First-principles data

MACE-MPA-0 (machine-learned potential) predicts that HfCrPt₆ (space group P4/mmm) has a lowest q = 0 optical phonon frequency ν_opt (minus sign if imaginary) of 82.60 1/cm.

r2SCAN+rVV10 gives U₂H₂Br₃Cl (space group P3m1) an energy above the ground-state hull of 4 meV per atom, a cohesive energy per atom of 4.26 eV atom⁻¹, a ρ of 6.71 g cm⁻³ and a formation energy E_f calculated with spin–orbit coupling (SOC) of -1.419 eV atom⁻¹.

GGA-PBEsol predicts that Ca₃Al₂As₄ (space group C2/c) (biaxial ε_∥ = +1.2%, (010) plane) has a lowest q = 0 optical phonon frequency ν_opt (minus sign if imaginary) of 65.21 1/cm.

r²SCAN gives YSc₂Al₃ (space group P4/mmm) a number of electrons in occupied 4d states per Y atom of 2.3, a DOS-weighted average of E − E_F over occupied Y 4d states of -2.18 eV, a number of electrons in occupied 3d states per Sc atom of 2.0, a DOS-weighted average of E − E_F over occupied Sc 3d states of -1.93 eV, a number of electrons in occupied 3p states per Al atom of 2.3 and a DOS-weighted average of E − E_F over occupied Al 3p states of -2.64 eV.

r²SCAN gives CaLaPuN₃ (space group P2₁/m) a magnitude of C_Q(La) of 39.8 MHz and a max. NQR freq. (La) of 8.45 MHz.

r²SCAN gives Rh₄Zn₅Ge (space group C2/m) a V_zz at the Ge nucleus of 9.16 ×10²¹ V/m², a Ge quadrupolar asymmetry parameter η_Q of 0.50, a magnitude of C_Q(Ge) of 43.4 MHz and a max. NQR freq. (Ge) of 7.09 MHz.

Experimentally, VNi2 (Immm) has a volume of 11.57 Å³/atom (diffraction). r²SCAN gives MoPt2-type VNi₂ an average volume per atom of 11.1 Å³ per atom.

r2SCAN+rVV10 shifted to the HSE06 gap gives SrAsS₃ (space group P2₁/c) a refractive index along the b axis at 589 nm of 2.44, a refractive index at 589 nm in a direction 18° from the a axis of 2.46 and a refractive index at 589 nm at 53° to the c axis of 2.50.

G0W0@r2SCAN (with r2SCAN's spin-orbit coupling added) gives Ca4Bi2O (space group I4/mmm) a smallest direct bandgap in single-shot GW (G₀W₀) with spin–orbit effects of 1.78 eV and a computed offset of the smallest direct gap above the band gap in G0W0 with SOC of 0.29 eV.

r2SCAN with spin–orbit coupling gives hole transport in MgSiO₃ (space group Pbcn) a (S²σ/τ)_max at T = 300 K of 8.1 ×10¹⁰ W/(m K² s), a (S²σ/τ)_max at T = 600 K of 11 ×10¹⁰ W/(m K² s) and a (S²σ/τ)_max at T = 900 K of 11 ×10¹⁰ W/(m K² s).

r2SCAN+U predicts that MgV₆O₁₅ (space group Cm) has a rigidity modulus of 41.5 GPa, an elastic modulus of 105 GPa, a ν of 0.27, a ρ of 3.52 g cm⁻³, a K of 62.0 GPa and a universal anisotropic index of 1.2.

HSE predicts that C₈H₁₃NO₃S (space group P2₁) has a computed bandgap of 5.22 eV.